First-principles data

TiV2NbO8 in #6, (010) biaxial strain, ε = +1%; GGA-PBE; calculated band gap 0.0 eV
Th2PaGe2 in #127; r²SCAN; density 10.97 g/cm³; energy above competing phases 111 meV/atom; cohesive energy 5.82 eV/atom; states at Fermi level 0.92 per eV per atom
Li3MnPS in P4/nmm; HSE; calculated least direct gap 2.22 eV
InPaO4 in P4/mmm; r²SCAN; density 9.14 g/cm³; cohesive energy 6.29 eV/atom
ordered Cd0.5Zn0.5 in #227; GGA-PBEsol; density of states within about 0.2 eV of the Fermi level 0.359 states/eV per atom; mean Fermi velocity 15.31 10⁵ m/s; Drude plasma energy (mean over directions) 11.03 eV; resistivity times mean free path, ρλ (mean over directions) 6.278 10⁻¹⁶ Ω m²
InSn2Br5 in #140; r²SCAN; electronic permittivity by r2SCAN 6.28
BeTe in #216, (001) biaxial strain, ε = +1.5%; PET-OMAD-S (machine-learned potential); volume 23 Å³/atom
Cd3HgZn2Se6 in #156, +1.5% biaxial strain parallel to (0001), zero out-of-plane strain; GGA-PBE; energy relative to the unstrained cell 3.625 meV/atom; mean in-plane stress, positive in tension 1.474 GPa
3C-SiC in #216, +3% uniaxial strain parallel to [111]; HSE; calculated band gap 2.1 eV [experiment: unstrained SiC (3C, F-43m): band gap = 2.2 eV (bulk)]
Co2P in #225; GGA-PBEsol; lowest optical phonon at the zone centre (negative if imaginary) 308.9 cm⁻¹; electron-phonon coupling constant λ 0.160; electrons' mean free path at 300 K 17.29 nm
calcite CaCO3, +1.6% biaxial strain parallel to (0001), zero out-of-plane strain; PET-OMAD-S (machine-learned potential); energy relative to the unstrained cell 3.973 meV/atom; mean in-plane stress, positive in tension 3.142 GPa
rock-salt LaTe in Fm-3m, -4.5% biaxial strain in the (111) plane; GGA-PBE; lowest optical phonon at the zone centre (negative if imaginary) 144.8 cm⁻¹
ZrAsBr, two-dimensional (2D) nanosheet, bilayer, 180° twist, As on top of As; PBE+D3(BJ); binding energy of the two layers 0.312 J/m²
TaRuCo2 in #123; r²SCAN; resistivity times mean free path, ρλ (in the basal plane) 8.008 10⁻¹⁶ Ω m²; resistivity times mean free path, ρλ (along c) 6.164 10⁻¹⁶ Ω m²
tetragonal rutile SnO2, pressurized to 1.5 GPa; PET-OMAD-S (machine-learned potential); elastic constant C11 189.6 GPa; elastic constant C12 202.7 GPa; elastic constant C13 143.6 GPa; elastic constant C33 396.7 GPa; elastic constant C44 88.59 GPa [experiment: SnO2 (P42/mnm) at ambient pressure: C12 = 177 GPa (single crystal, ultrasonic pulse superposition), C13 = 156 GPa (single crystal, ultrasonic pulse superposition); SnO2 (cassiterite (rutile structure), P42/mnm) at ambient pressure: C11 = 261.7 GPa (298 K), C33 = 449.6 GPa (298 K), C44 = 103.1 GPa (298 K)]
ZrScRu2 in #123; PET-OMAD-S (machine-learned potential); transverse speed of sound in a polycrystal 2.875 km/s; elastic Debye temperature 377.6 K
Ag2CuO2 in Immm; HSE; largest atomic moment 0.68 μB; magnetisation 0.00 T
D022-Mn3Ga in #139, double counting: fixed, kelvin: 600; PBEsol+DMFT at 600 K with a fixed double counting, paramagnetic; paramagnet's gap by DMFT 0.0 eV; paramagnet's largest lasting local moment along one axis by DMFT 2.9 μB; largest instantaneous local moment along one axis by DMFT 3.27 μB [experiment: Mn3Ga (tetragonal DO22, I4/mmm): band gap = 0 eV (a metal, no gap)]
C15 MgCu2; LAK; density of states within about 0.2 eV of the Fermi level 0.413 states/eV per atom
Sc8Ru3Rh3Si2 in #221; r²SCAN; calculated band gap 0.0 eV
perovskite CaPdH3; r²SCAN; magnetic moment 0.0 μB/atom
ScCrC2 in #194; r²SCAN; magnetic moment 0.0 μB/atom
CaZrTeO6 in #150; r²SCAN; magnetic moment 0.0 μB/atom
Cr2O5 in #59; r2SCAN+U; formation energy -1.7 eV/atom